Computed values

| Compound | Symmetry | System | Functional | Remark | Result | experiment |
|---|---|---|---|---|---|---|
| Mg<sub>2</sub>Sr<sub>3</sub>Ba<sub>2</sub> | Cmmm | - | DFT (r2SCAN) | - | volume 48.6 Å^3/atom | - |
| SnNb<sub>3</sub>Ti<sub>4</sub> | P4/mmm | - | DFT (r2SCAN) | metallic, and in good metals electrons carry most of the heat | bulk-to-shear modulus ratio 2.83; longitudinal wave speed c<sub>L</sub> 5.18 km s⁻¹; shear sound velocity 2.54 km s⁻¹; average sound velocity 2.85 km s⁻¹; Debye characteristic temperature 325 K; minimum lattice thermal conductivity 0.84 W/(m·K) | - |
| Ga<sub>2</sub>RaTe<sub>4</sub> | I422 | - | r2SCAN+rVV10 | - | electric field gradient V<sub>zz</sub> at Te -37.1 ×10²¹ V/m²; tellurium electric field gradient (EFG) asymmetry parameter 0.37 | - |
| AlGeP | P3m1 | H at an interstitial site (H<sub>i</sub>), optimal growth conditions for forming the defect | r2SCAN with HSE06 band edges | - | formation energy at the VBM for charge state +1 1.13 eV; formation energy at the VBM for charge state -1 2.25 eV | - |
| AgLaSrSe<sub>3</sub> | C2/m | (010) biaxial strain, ε = -1.5% | DFT-PBEsol | - | volume 26.5 Å^3/atom | - |
| AlInN<sub>2</sub> | Pna2<sub>1</sub> | - | r2SCAN+rVV10 | - | magnetization M 0.00 Bohr magnetons per atom | - |
| C14H18O2 | P-1 | - | r2SCAN+rVV10 | - | NN C–H separation 1.08 Å; NN C–O separation 1.22 Å; d<sub>NN</sub>(C–C) 1.33 Å | - |
| KGaSb | Pmmn | - | r2SCAN+rVV10 | - | 450 nm reflectance 44 %; 550 nm reflectance 43 %; 633 nm reflectance 43 %; 650 nm reflectance 42 % | - |
| InLaGeS<sub>4</sub> | P2<sub>1</sub> | S vacancy (VS), Wyckoff position 2a (0.41, 0.52, 0.64) | r2SCAN+rVV10 with HSE06 band edges | further charges may be stable | transition level (+2/0) below E<sub>c</sub> 1.78 eV | - |
| ZnCu<sub>2</sub>I<sub>4</sub> | I-42m | - | hybrid DFT (HSE06) | - | wavenumber of the lowest-lying optical phonon at the Brillouin zone centre (negative if imaginary) 47.05 cm⁻¹ | - |
| tetragonal NbAs (001) grown on body-centered cubic Li (100) | - | - | r2SCAN+rVV10 | - | shortest distance across the interface 2.50 Å | - |
| Ag3AsSe4 | Pmn21 | Se vacancy, site 4b at 0.24 0.63 0.5, in the growth that favours it most | r2SCAN+rVV10 with HSE06 band edges | further charges may be stable; From another starting structure this defect rearranged the whole cell, so a lower form exists, its energies are upper limits, and its levels may be wrong | formation energy at the VBM for charge state 0 0.91 eV | - |
| Pt<sub>4</sub>GdLi | F-43m | - | DFT (r2SCAN) | - | optical dielectric constant (real part, 633 nm) -7.8; Im(ε) at 633 nm 23 | - |
| AgLi<sub>2</sub>F<sub>3</sub> | P-3m1 | - | DFT (r2SCAN) | - | computed bandgap energy 2.58 eV | - |
| Si<sub>2</sub>Bi<sub>2</sub>Se | P2<sub>1</sub>/m | - | r2SCAN+rVV10 | - | volume 27.9 Å^3/atom | - |
| VN | I4<sub>1</sub>md | - | hybrid DFT (HSE06) | - | volume 8.3 Å^3/atom | VN (Fm-3m): volume = 8.82 Å³/atom (293 K, diffraction) |